DFT results

## Zr3GeO8 (space group No. 121)
r2SCAN meta-GGA results
volume at 300 K: 11.10 Å³/atom
density at 300 K: 5.91 g/cm³
static bulk modulus: 216 GPa
bulk modulus at 0 K: 211 GPa
bulk modulus at 300 K: 208 GPa
heat capacity at constant pressure at 300 K: 223 J/(mol K)
measured: volume = 10.91 Å³/atom (diffraction)

## Zn4Se3S (space group R3m)
r2SCAN meta-GGA results
volume at 300 K: 22.11 Å³/atom
density at 300 K: 4.98 g/cm³
static bulk modulus: 68 GPa
bulk modulus at 0 K: 67 GPa
bulk modulus at 300 K: 66 GPa
heat capacity at constant pressure at 300 K: 188.8 J/(mol K)

## Sn7TiO16 (space group No. 71)
r2SCAN meta-GGA results
volume at 300 K: 11.98 Å³/atom
density at 300 K: 6.56 g/cm³
static bulk modulus: 207 GPa
bulk modulus at 0 K: 201 GPa
bulk modulus at 300 K: 200 GPa
heat capacity at constant pressure at 300 K: 446 J/(mol K)

## ordered W0.75Mo0.25S2 (space group No. 187)
r2SCAN+rVV10 results
volume at 300 K: 18.25 Å³/atom
density at 300 K: 6.85 g/cm³
static bulk modulus: 41 GPa
bulk modulus at 0 K: 40 GPa
bulk modulus at 300 K: 38 GPa
heat capacity at constant pressure at 300 K: 63.3 J/(mol K)

## Sc2S3 (space group No. 70)
r2SCAN meta-GGA results
volume at 300 K: 21.61 Å³/atom
density at 300 K: 2.86 g/cm³
static bulk modulus: 62 GPa
bulk modulus at 0 K: 60 GPa
bulk modulus at 300 K: 59 GPa
heat capacity at constant pressure at 300 K: 113.0 J/(mol K)
measured: density = 2.91 g/cm³ (orthorhombic, 298 K)

## rock salt HfC
r2SCAN meta-GGA results
volume at 300 K: 12.59 Å³/atom
density at 300 K: 12.56 g/cm³
static bulk modulus: 245 GPa
bulk modulus at 0 K: 241 GPa
bulk modulus at 300 K: 239 GPa
heat capacity at constant pressure at 300 K: 38.2 J/(mol K)
measured: density = 12.7 g/cm³ (cubic), bulk modulus = 243 GPa (rock salt, single crystal, from measured single-crystal elastic constants), heat capacity = 34.4 J/(mol K) (298.15 K)

## L12 IrMn3 (space group No. 221)
r2SCAN meta-GGA results
volume at 300 K: 14.06 Å³/atom
density at 300 K: 10.54 g/cm³
static bulk modulus: 140 GPa
bulk modulus at 0 K: 138 GPa
bulk modulus at 300 K: 134 GPa
heat capacity at constant pressure at 300 K: 96.0 J/(mol K)
measured: density = 11070 kg/m³ (L12 (AuCu3 type))

## NbO (space group No. 221)
r2SCAN meta-GGA results
volume at 300 K: 12.60 Å³/atom
density at 300 K: 7.17 g/cm³
static bulk modulus: 258 GPa
bulk modulus at 0 K: 253 GPa
bulk modulus at 300 K: 251 GPa
heat capacity at constant pressure at 300 K: 41.0 J/(mol K)
measured: volume = 12.44 Å³/atom (diffraction), density = 7.3 g/cm³ (X-ray), heat capacity = 9.86 cal/(mol K) (298 K)

## Ga2Te5 (space group No. 87)
r2SCAN+rVV10 results
volume at 300 K: 31.76 Å³/atom
density at 300 K: 5.81 g/cm³
static bulk modulus: 23 GPa
bulk modulus at 0 K: 23 GPa
bulk modulus at 300 K: 22 GPa
heat capacity at constant pressure at 300 K: 170.1 J/(mol K)
measured: density = 5.85 g/cm³ (tetragonal, single crystal, directly measured density)

## HfS2 (space group No. 166)
r2SCAN+rVV10 results
volume at 300 K: 23.12 Å³/atom
density at 300 K: 5.81 g/cm³
static bulk modulus: 28 GPa
bulk modulus at 0 K: 27 GPa
bulk modulus at 300 K: 25 GPa
heat capacity at constant pressure at 300 K: 67.8 J/(mol K)
measured: HfS2 (P-3m1): density = 6.03 g/cm³, bulk modulus = 31.9 GPa

## WY6O12 (space group No. 148)
r2SCAN meta-GGA results
volume at 300 K: 13.65 Å³/atom
density at 300 K: 5.82 g/cm³
static bulk modulus: 156 GPa
bulk modulus at 0 K: 152 GPa
bulk modulus at 300 K: 150 GPa
heat capacity at constant pressure at 300 K: 380 J/(mol K)
measured: volume = 13.48 Å³/atom (diffraction); WY6O12 (Fm-3m): density = 6000 kg/m³

## MgGe2O5 (space group P-1)
r2SCAN meta-GGA results
volume at 300 K: 10.26 Å³/atom
density at 300 K: 5.05 g/cm³
static bulk modulus: 144 GPa
bulk modulus at 0 K: 137 GPa
bulk modulus at 300 K: 132 GPa
heat capacity at constant pressure at 300 K: 142.4 J/(mol K)

## ScY7O12 (space group No. 15)
r2SCAN meta-GGA results
volume at 300 K: 14.67 Å³/atom
density at 300 K: 4.86 g/cm³
static bulk modulus: 151 GPa
bulk modulus at 0 K: 147 GPa
bulk modulus at 300 K: 146 GPa
heat capacity at constant pressure at 300 K: 406 J/(mol K)

## GaAlSb2 (space group I-42d)
r2SCAN+rVV10 results
volume at 300 K: 29.00 Å³/atom
density at 300 K: 4.87 g/cm³
static bulk modulus: 57 GPa
bulk modulus at 0 K: 56 GPa
bulk modulus at 300 K: 55 GPa
heat capacity at constant pressure at 300 K: 93.2 J/(mol K)

## P2Te2O9 (space group No. 9)
r2SCAN meta-GGA results
volume at 300 K: 13.39 Å³/atom
density at 300 K: 4.40 g/cm³
static bulk modulus: 56 GPa
bulk modulus at 0 K: 55 GPa
bulk modulus at 300 K: 53 GPa
heat capacity at constant pressure at 300 K: 221 J/(mol K)
measured: volume = 13.21 Å³/atom (298 K, diffraction)

## ordered W0.25Mo0.75 (space group No. 225)
r2SCAN meta-GGA results
volume at 300 K: 15.79 Å³/atom
density at 300 K: 12.40 g/cm³
static bulk modulus: 284 GPa
bulk modulus at 0 K: 281 GPa
bulk modulus at 300 K: 279 GPa
heat capacity at constant pressure at 300 K: 23.7 J/(mol K)

## Ir3RuO8 (space group No. 71)
r2SCAN meta-GGA results
volume at 300 K: 10.65 Å³/atom
density at 300 K: 10.47 g/cm³
static bulk modulus: 283 GPa
bulk modulus at 0 K: 276 GPa
bulk modulus at 300 K: 274 GPa
heat capacity at constant pressure at 300 K: 212 J/(mol K)

## Sn2La2O7 (space group No. 227)
r2SCAN meta-GGA results
volume at 300 K: 14.17 Å³/atom
density at 300 K: 6.68 g/cm³
static bulk modulus: 173 GPa
bulk modulus at 0 K: 169 GPa
bulk modulus at 300 K: 167 GPa
heat capacity at constant pressure at 300 K: 222 J/(mol K)
measured: bulk modulus = 190 GPa (polycrystal, ultrasonic resonance)

## ordered In0.125Al0.875N (space group No. 8)
r2SCAN meta-GGA results
volume at 300 K: 11.09 Å³/atom
density at 300 K: 3.89 g/cm³
static bulk modulus: 199 GPa
bulk modulus at 0 K: 194 GPa
bulk modulus at 300 K: 194 GPa
heat capacity at constant pressure at 300 K: 31.6 J/(mol K)

## PtNiSr3O6 (space group No. 167)
r2SCAN+U results
volume at 300 K: 13.71 Å³/atom
density at 300 K: 6.74 g/cm³
static bulk modulus: 121 GPa
bulk modulus at 0 K: 118 GPa
bulk modulus at 300 K: 114 GPa
heat capacity at constant pressure at 300 K: 233 J/(mol K)

## β-MoSi2
r2SCAN meta-GGA results
volume at 300 K: 13.42 Å³/atom
density at 300 K: 6.28 g/cm³
static bulk modulus: 221 GPa
bulk modulus at 0 K: 217 GPa
bulk modulus at 300 K: 214 GPa
heat capacity at constant pressure at 300 K: 64.2 J/(mol K)
measured: density = 6.32 g/cm³ (β, CrSi2 type); MoSi2 (I4/mmm): heat capacity = 64.86 J/(mol K) (303 K, 97.8% MoSi2, with Fe2O3 impurity); MoSi2 (tetragonal, I4/mmm): bulk modulus = 193.5 GPa (sample density 6.041 g/cm3, about 97% dense); MoSi2 (I4/mmm): volume = 13.42 Å³/atom (diffraction)

## tetragonal TiMg2O4
r2SCAN meta-GGA results
volume at 300 K: 10.85 Å³/atom
density at 300 K: 3.51 g/cm³
static bulk modulus: 160 GPa
bulk modulus at 0 K: 155 GPa
bulk modulus at 300 K: 153 GPa
heat capacity at constant pressure at 300 K: 129.5 J/(mol K)
measured: density = 3.52 g/cm³ (tetragonal); TiMg2O4 (Fd-3m): heat capacity = 30.75 cal/(mol K) (298 K); TiMg2O4 (cubic inverse spinel, Fd-3m): bulk modulus = 152 GPa (ultrasonic measurements)

## CuHfSiAs (space group No. 129)
r2SCAN meta-GGA results
volume at 300 K: 16.04 Å³/atom
density at 300 K: 8.93 g/cm³
static bulk modulus: 134 GPa
bulk modulus at 0 K: 132 GPa
bulk modulus at 300 K: 129 GPa
heat capacity at constant pressure at 300 K: 94.8 J/(mol K)

## 3R-MoSeS (space group No. 160)
r2SCAN+rVV10 results
volume at 300 K: 19.43 Å³/atom
density at 300 K: 5.90 g/cm³
static bulk modulus: 39 GPa
bulk modulus at 0 K: 38 GPa
bulk modulus at 300 K: 36 GPa
heat capacity at constant pressure at 300 K: 66.0 J/(mol K)